First-principles data

zinc azide [#14], holes | HSE06 + SOC | Seebeck coefficient α for a doping density of 1e+18/cm³ at 600 K 756 uV/K | Seebeck coefficient α for a doping density of 1e+19/cm³ at 600 K 558 uV/K | Seebeck coefficient α for a doping density of 1e+20/cm³ at 600 K 360 uV/K | Seebeck coefficient α for a doping density of 1e+21/cm³ at 600 K 167 uV/K
SrGa2Si2O8 [P21/c], Ga on Sr's site | r²SCAN with HSE06 band edges | ZPL (e⁻ capture at q = +1) 3.25 eV | Franck–Condon relaxation energy on electron trapping by the +1 charge state 2.11 eV | average phonon energy ⟨ħω⟩ for electron trapping at a defect of charge +1 45 meV | classical barrier for nonradiative electron capture in the +1 charge state 0.15 eV | emission peak energy for radiative electron capture in charge state +1 1.14 eV | luminescence band width at 300 K for capture of an electron by the defect with charge +1 0.87 eV
Mo₂ScAgO₈ [#164] | r²SCAN + SOC | VB spin splitting 0.00 meV | linear-in-k valence-band spin-splitting parameter 0.00 eV Å | magnitude of the conduction-band spin splitting 0.00 meV | SOC-induced spin-splitting parameter α (conduction band) 0.00 eV Å
U₂(C₂O₄)F₆·2H₂O [#15] | hybrid DFT (HSE06) | largest sphere-integrated U moment magnitude 1.71 Bohr magnetons
BiCa₂Ba₂SbS (101) surface [#107], Ba termination above Sb and, on the other side, CaS termination above Ba and Bi | r²SCAN+rVV10 | mean E_surf 0.66 J/m² | average tensile surface stress (τ11 + τ22)/2 0.4 N/m
PbSnO₃/AgTaO₃ interface (substrate: PrScO₃(001)) | a dielectric-dependent hybrid + SOC (remark: this method failed a lab check: barrier for electrons) | conduction band offset of AgTaO₃ with respect to PbSnO₃ 0.208 eV
Au₅Pd₄Sm [#83] | phonons alone in r²SCAN, at 300 K | r2SCAN electron mean free path at 300 K 16.1 nm
Cs₂Mo₃O₁₂Te [#173] | DFT (r2SCAN) | static dielectric constant 13.2
Ni₅MnO₁₀B₂ [#26] | r²SCAN+U | V/N 9.2 Å^3/atom
BiNbHf [#12] | DFT (r2SCAN) | absorption cross section per particle volume (C_abs/V) for a small sphere immersed in water, 400 to 700 nm 11 μm²/μm³ | absorption cross section per particle volume (C_abs/V) for a small sphere immersed in water, 700 to 1350 nm 4.4 μm²/μm³
Rb3LaAc2S6 [C2/m] | r²SCAN+rVV10 | calculated lowest direct bandgap including spin-orbit interaction 3.08 eV
LiC32O4N2H33 [P1] | r²SCAN+D4 | total magnetic moment per atom 0.00 μ_B/atom
CuY₂P₂O [#12], at 600 K | DFT (r2SCAN) | frequency ω at which the normalized cumulative κL of 100 nm grains reaches 50% 60 cm⁻¹ | frequency ω at which the normalized cumulative κL of 100 nm grains reaches 90% 229 cm⁻¹
Bi₅S₈ [#216] | r²SCAN+rVV10 | total magnetic moment per atom 0.07 μ_B/atom
CdI2-type ferrous iodide | DFT (PBE) | formation energy from the elements -0.10 eV/atom; vs experiment: formation enthalpy = -118.7 kJ/mol (298.15 K, critical evaluation of calorimetric measurements)
Cu6IO8Br [Fm-3m] | DFT (r2SCAN) | ΔE_hull 6 meV atom⁻¹ | E_coh per atom 3.67 eV/atom | ρ_calc 6.01 g/cc | spin-orbit-corrected formation energy per atom -0.625 eV/atom
B2 NiMn (110) surface | DFT (r2SCAN) | meta-GGA (r2SCAN) adsorption energy for *H -0.72 eV | meta-GGA (r2SCAN) adsorption energy for *S -2.46 eV | E_ads(H) − E_ads(S) (r2SCAN) 1.74 eV
V₃Tl₅O₁₂ [#15] | r²SCAN+U | formation energy from the elements -1.72 eV/atom
SnZr₄Se₁₀, sheet | DFT (r2SCAN) | valence band maximum below the vacuum level 6.11 eV
MoIn₆O₁₂ [#148], native O interstitial, in the growth that favours it most | r²SCAN with HSE06 band edges | defect formation energy at the valence band maximum (q = +3) -1.09 eV | defect formation energy at the valence band maximum (q = +2) 0.01 eV | defect formation energy at the valence band maximum (q = +1) 1.05 eV | defect formation energy at the valence band maximum (q = 0) 2.72 eV | defect formation energy at the valence band maximum (q = -1) 5.26 eV
Re(101̄0)/BiPO₄(0001) interface | r²SCAN+rVV10 (remark: this method failed a lab check: work of separation) | interface separation energy 1.64 J/m²
alpha-Sr3(PO4)2 [R-3m] | r²SCAN with HSE06 band edges (remark: only lower bounds) | p-type doping limit above the VBM 1.01 eV | n-type pinning energy below the conduction band minimum 2.21 eV
TlAg2AuF8 [P-1] | DFT (r2SCAN) | electron effective mass 0.63 m₀
Cu₂Ni₅W [#139] | DFT (r2SCAN) | ⟨q_Bader⟩(W) 0.87 e | ⟨q_Bader⟩(Ni) -0.18 e | ⟨q_Bader⟩(Cu) 0.01 e